r2SCAN gives monoclinic Sr3Ga2P4 (space group No. 15) (at 300 K) a phonon frequency at 50% of cumulative κ_lat (grain size 100 nm) of 52 cm⁻¹ and a phonon frequency at 90% of cumulative κ_lat (grain size 100 nm) of 137 cm⁻¹. r2SCAN predicts that monoclinic PdSnTeSe3 (space group No. 4) (+1% uniaxial strain along [010]) has a theoretical smallest direct gap of 0.549 eV. r2SCAN predicts that Sr7Sn3N2 (space group Cmmm) has an interband contribution to ε_2 at 0.5 eV of 6.3, an interband contribution to ε_2 at 0.75 eV of 5.2, an interband contribution to ε_2 at 1 eV of 5.5, an interband contribution to ε_2 at 1.25 eV of 8.4, an interband contribution to ε_2 at 1.5 eV of 15 and an interband contribution to ε_2 at 2 eV of 11. r2SCAN gives La2Pd4InAl3 (space group P-4m2) an interband contribution to ε_2 at 3 eV of 5.4 and an interband contribution to ε_2 at 5 eV of 6.0. r2SCAN+rVV10 gives monoclinic cyanobenzene (space group No. 15) a hole effective mass at 12° from the c* axis of 2.0 m_e, a b-axis hole effective mass of 2.0 m_e and a hole mass 12° off the a-axis of 8.4 m_e. LAK predicts that orthorhombic perovskite magnesium metagermanate has a median optical transition energy of 11.86 eV. r2SCAN with HSE06 band edges predicts that Cl on S's site in CuPt2S4 (space group P2/m) (site 2m at 0.25 0 0.76) has a (0/+) thermodynamic transition level above the valence band edge of 0.85 eV and a (0/+) thermodynamic transition level below the conduction band edge of 0.06 eV. r2SCAN predicts that orthorhombic Pd6Zn5In (space group No. 65) has a real part of the relative permittivity at 633 nm of -7.2 and an Im(ε) at 633 nm of 8.8. r2SCAN predicts that BaAl2SiS6 (space group P1) (remark: signs depend on the cell's orientation) has a piezo coefficient d11 of 1.8 pC/N, a piezo coefficient d12 of 0.4 pC/N, a piezo coefficient d13 of 2.3 pC/N, a piezo coefficient d14 of -1.2 pC/N, a piezo coefficient d15 of -22.4 pC/N and a piezo coefficient d16 of 7.7 pC/N. r2SCAN predicts that tetragonal Tb2Re3Si5 (space group No. 128) (remark: metallic, and in good metals electrons carry most of the heat) has a K/μ of 1.81, a v_l of 5.46 km/s, a transverse acoustic velocity of 3.08 km/s, an average elastic wave velocity v_m of 3.43 km/s, a Θ_D of 400 K and a κ_ph,min of 0.99 W m⁻¹ K⁻¹. r2SCAN predicts that β-Ca3Al2N4 has a lattice vibrational free energy at 50 K of 71 meV/atom, a lattice vibrational free energy at 100 K of 70 meV/atom, a lattice vibrational free energy at 200 K of 63 meV/atom, a lattice vibrational free energy at 298 K of 48 meV/atom, a lattice vibrational free energy at 600 K of -30 meV/atom and a lattice vibrational free energy at 1000 K of -189 meV/atom. r2SCAN predicts that the (001) surface of La2CoSn4 (space group Amm2) has a surface energy of 0.92 J/m2. r2SCAN+U gives monoclinic Li2VO2F2 (space group No. 8) an E above hull of 31 meV/atom and a density of 3.25 g/cm³. HSE06 gives alpha-lead difluoride (space group No. 62) a theoretical minimum direct band gap of 5.78 eV. When PbF2 (cubic, Fm-3m) is measured, the band gap is 5.0 eV. r2SCAN+U gives trigonal MgInNpCl6 (space group No. 163) an absolute local spin moment on Np including SOC of 3.58 μ_B and a total m_s (with SOC) of 3.88 μB per formula unit. r2SCAN gives C14 HfFe2 a L* value of 82, a CIE 1976 a* coordinate of -3, a CIELAB b* of 4 and a chroma (C*_ab) of 5. r2SCAN gives a C-on-N substitution (CN) (next to 2 Ga, 3 Sc and 1 Y) in monoclinic Y3Sc2GaN6 (space group No. 8) (1 in 18) an a of 14.62 angstrom, a b-axis length of 3.342 angstrom, a unit-cell edge length c of 6.746 angstrom, an average distance from the dopant site to its 6 nearest neighbors of 2.312 angstrom and a ΔV_atom/V_atom of 0.920 %. r2SCAN+rVV10 with HSE06 band edges predicts that Pna21 CdP2(010) on I41/amd TbVO4(110) (remark: 4f levels left out) has a valence band offset E_v(CdP2) − E_v(TbVO4) of 3.70 eV and a conduction band offset E_c(CdP2) − E_c(TbVO4) of 1.36 eV. HSE06 gives monoclinic AgCuGa2Te3S (space group No. 8) a theoretical band gap of 0.61 eV. r2SCAN predicts that rhombohedral BaLaNO (space group No. 160) has a lowest q = 0 optical phonon frequency ν_opt (minus sign if imaginary) of 56.99 cm⁻¹. r2SCAN+D4 predicts that monoclinic AgHgBr3 (space group No. 12) has a net magnetization of 0.00 μB/atom. r2SCAN+rVV10 predicts that CoPt(001) [P4/mmm] on a BaO2(001) [I4/mmm] substrate (remark: this method failed a lab check: work of separation) has a work of separation W_sep of 2.83 J/m2. OFR2 gives D022 vanadium trialuminide (space group No. 139) an E_f of -0.31 eV atom⁻¹. When it is measured, the formation enthalpy is -0.288 eV per atom (at 298 K, by calorimetry). r2SCAN+rVV10 gives tetragonal LaAuSb2(1 0 0) surface (space group No. 129) (LaAuSb2-terminated, with LaAuSb2 beneath) a surface energy of 0.99 J/m2.